crystal  symmetry  case  method  remark  result  observed
zinc-blende MnSe  F-43m  -  HSE06 hybrid DFT  -  theoretical min. direct gap 3.30 eV; density 4.32 g cm⁻³  MnSe (F-43m): band gap = 3.4 eV (film); MnSe (cubic, Fm-3m): density = 5.59 g/cm³ (288 K)
K2Te  Fm-3m, No. 225  -  r2SCAN meta-GGA  -  volume per atom 45.7 Å^3/atom  volume = 46.50 Å³/atom (diffraction)
LuAu2Zn  Fm-3m, No. 225  -  r2SCAN meta-GGA  -  volume per atom 18.6 Å^3/atom  -
cubic SrCl2  -  at 1.5 GPa  DFT (PBEsol)  -  Hill-averaged Poisson ratio 0.341; polycrystalline longitudinal elastic wave velocity v_l 4.486 km s⁻¹; transverse sound velocity v_t of the polycrystalline aggregate 2.205 km s⁻¹; Θ_D (elastic) 247.0 K  SrCl2 (fluorite, Fm-3m) at ambient pressure: Poisson's ratio = 0.327 (298 K, Hill average of single-crystal constants, Brillouin scattering elastic constants), longitudinal speed of sound = 4.307 km/s (300 K, Hill average from single-crystal constants, resonance), transverse speed of sound = 2.116 km/s, Debye temperature = 236.7 K (single crystal, 298 K, from elastic constants, isotropic Hill average from single-crystal elastic constants, Brillouin scattering)
PtAgPb  Cmcm  -  r2SCAN meta-GGA  -  density 14.08 g cm⁻³; energy of cohesion 3.90 eV/atom; D(E_F) 0.31 per eV per atom  -
ordered GdGa0.5Al1.5  R-3m, No. 166  -  r2SCAN meta-GGA  -  largest atomic magnetic moment 7.34 μB; saturation magnetic polarisation J_s 1.46 T; absolute spin polarisation at the Fermi level 10 %; min(E_non-FM) − E_FM 10 meV per magnetic atom  -
ordered In0.5Ga0.5N  R3m, No. 160  neutral N vacancy (next to 3 Ga and 1 In), 28-atom cell, from the pure elements  r²SCAN+D4  -  E_f 2.97 eV  -
V3Ru3Ir2  Cmmm  -  r2SCAN meta-GGA  -  density 12.82 g cm⁻³; energy of cohesion 6.27 eV/atom; D(E_F) 0.56 per eV per atom  -
delafossite CuAlO2  R-3m  +1% biaxial strain in the (0001) plane  PBEsol+D3  -  strain energy 2.284 meV/atom; ⟨σ_∥⟩ (tension positive) 3.538 GPa  -
Ca2Sn5Sb  P4/mmm  -  r2SCAN meta-GGA  -  theoretical VBM–CBM gap 0.00 eV  -
AlWRuC  P-6m2, No. 187  -  DFT (PBEsol)  without LO-TO splitting  maximum zone-center phonon frequency (no LO-TO splitting) 670 cm^-1  -
RbSeO2F  Cm, No. 8  -  HISS  -  band gap calculated with HISS 4.53 eV; theoretical E_g^dir − E_g (HISS) 0.00 eV  -